Calculated properties

BaAg₂As₄ in I4/mmm by HSEsol -> theoretical band gap 0.00 eV
half-Heusler YNiBi by DFT-PBEsol -> volume 21.7 Å³ per atom
ordered Sn₀.₂₅Si₀.₇₅ in P4̄m2, [100] axis strained uniaxially by -2.4% by DFT (r2SCAN) -> volume 23.1 Å³ per atom
HfPtGe in Pnma by DFT (r2SCAN) -> volume 16.7 Å³ per atom
SiO₂ (silicon dioxide) in Cc, pressurized to 9 GPa by GW (G₀W₀@PBE) -> theoretical band gap 9.17 eV [experiment: SiO2 (amorphous, fused silica) at ambient pressure: band gap = 9.0 eV (298 K)]
Li₃Pt₂Bi₂ in Pmn2₁ by r2SCAN+rVV10 -> energy of formation -0.52 eV per atom
Pb₂HfZrO₆ in P4mm, SL with (m, n) = (2, 2) by DFT-PBEsol -> energy of formation -2.61 eV per atom
SmSI in Pmmn by DFT-PBE -> volume 41.0 Å³ per atom [experiment: SmSI (R-3m): volume = 32.42 Å³/atom (diffraction)]
NbRu₂Ir in P4/mmm by DFT-PBEsol -> resistivity at 300 K 10.4 μΩ cm
Li₄TiO₄ (lithium orthotitanate) in Cmcm by hybrid DFT (HSE06) -> net moment 0.00 μB per atom
TiWRuC in P6̄m2 by PET-OMAD-S (machine-learned potential) -> lowest optical phonon at the zone centre (negative if imaginary) 44.46 cm⁻¹
Se-doped CuI (10^19.25 cm⁻³) grown at 250 °C with an anion share of 0.69 by VASP (PBEsol with hybrid band edges) -> log10 of the holes per cm³ 18.45, log10 of the compensating charge per cm³ 18.95, log10 of the solubility per cm³ 15.92, supersaturation 0.182 eV